First-principles data

| Formula | Space group | Case | Theory | Result | expt. |
|---|---|---|---|---|---|
| Zr6NiGa2 | P-62m | - | r2SCAN | calculated density 6.90 g cm⁻³; energy relative to competing phases 11 meV/atom; energy of cohesion 5.39 eV per atom; D(EF) 1.07 per eV per atom | - |
| hexagonal LaCl3 | P63/m | (0001) surface, 6.6 Å film | HSE06 | calculated band-gap energy 5.34 eV | bulk LaCl3 (P63/m): band gap = 7.0 eV |
| lenaite (silver iron sulfide) | - | - | r2SCAN | largest altermagnetic splitting between spin-up and spin-down bands 0.15 eV; energy by which the lowest altermagnetic ordering is favored over its best non-AM competitor 78.5 meV per magnetic atom | - |
| Ba2Ag3O4Br2 | I4/mmm | - | rev-vdW-DF2 | largest atom-resolved magnetic moment 0.31 Bohr magnetons; volume magnetization μ0M 0.00 T; magnitude of the spin polarization at the Fermi level 0.0 %; energy of the lowest non-ferromagnetic order relative to the ferromagnetic state -32 meV per magnetic atom | - |